According to DFT (r2SCAN), Tm2SrO4 (Pnma, #62) has a zz component of the Sr electric-field-gradient tensor in its principal axis system of -2.85 ×10²¹ V/m², a ηQ(Sr) of 0.31, a Sr NQCC (absolute value) of 21.0 MHz and a highest Sr NQR frequency of 3.48 MHz.

According to r2SCAN+U, CrGeIrO6 (P4_2nm, #102) has a me* of 0.92 mₑ.

Experiment gives PbO2 (P42/mnm) a volume of 13.88 Å³/atom (diffraction). At the DFT (r2SCAN) level, PbO2 (P-3m1) shows a volume per atom of 15 Å3/atom.

At the a learned potential level, a-Si–La–O–N (31.1 at.% Si, 5.1 at.% La, 51.7 at.% O and 12.1 at.% N) shows a mass per unit volume of 3.063 g/cm^3, a number density n of 71.659 atoms/nm³ and a mean coordination of the cations of 4.386.

At the DFT (r2SCAN) level, ZrHf2N2 (R-3m, #166) shows an energy below which phonons contribute half of the electrical resistivity at 77 K of 16 meV.

At the mBEEF level, the (100) face of Ga2Cu2Y (P4/nmm, #129) (4.0 Å film) shows a near-Fermi-level density of states (DOS, window half-width ≈ 0.2 eV) of 0.722 states/eV per atom.

According to DFT (r2SCAN), elemental bismuth (Bi) (Pnma, #62) (remark: doubtful) has a near-Fermi-level density of states (DOS, window half-width ≈ 0.4 eV) of 0.475 states/eV per atom.

According to r2SCAN+rVV10, SnPu2Cl8 (C2/m, #12) has an energy above the convex hull of 62 meV per atom, an E_coh of 4.04 eV per atom, a theoretical density of 5.08 g/cm^3 and a formation energy per atom including spin-orbit coupling of -2.079 eV per atom.

At the DFT (r2SCAN) level, La2Pt4InGe3 (P-4m2) shows a D(EF) of 0.52 per eV per atom.

At the DFT (r2SCAN) level, Al5CrHf (P4/mmm, #123) shows a D(EF) of 0.37 per eV per atom.

At the hybrid DFT (HSE06) level, Pu3TlK4O12 (Fmmm, #69) shows a calculated bandgap of 1.4 eV.

According to DFT (r2SCAN), Pt3Rh3Hf2 (Pmmm, #47) has a 5d orbital population per Hf atom (occupied states) of 2.9, a band center ε_5d − EF of occupied Hf states of -3.36 eV, a 4d orbital population per Rh atom (occupied states) of 8.3, a band center ε_4d − EF of occupied Rh states of -2.63 eV, a 5d orbital population per Pt atom (occupied states) of 8.8 and a band center ε_5d − EF of occupied Pt states of -3.83 eV.

According to DFT (r2SCAN), AlCoPu (Amm2, #38) has a Pu 6d projected DOS at the Fermi level (states/eV per Pu atom) of 0.29, a Pu 5f projected DOS at the Fermi level (states/eV per Pu atom) of 0.99, a Co 3d projected DOS at the Fermi level (states/eV per Co atom) of 0.48 and an Al 3p projected DOS at the Fermi level (states/eV per Al atom) of 0.18.

At the DFT (PBEsol) level, Y2CoN2 (I4/mmm) shows a bulk modulus K of 156 GPa.

At the r2SCAN+rVV10 with HSE06 band edges level, fluorine at the selenium position in rock-salt lead monoselenide (Fm-3m, #225) (in the growth that favours it most) (remark: further charges may be stable) shows an energy of formation for net charge +1 with the electron chemical potential at the VBM of 0.29 eV and an energy of formation for net charge 0 with the electron chemical potential at the VBM of 1.01 eV.

At the r2SCAN+rVV10 level, C16H13BrO4 (P-1, #2) shows an effective mass of holes in the a direction of 3.9 mₑ and a hole effective mass mh* at 18° to the [011] axis of 40 mₑ.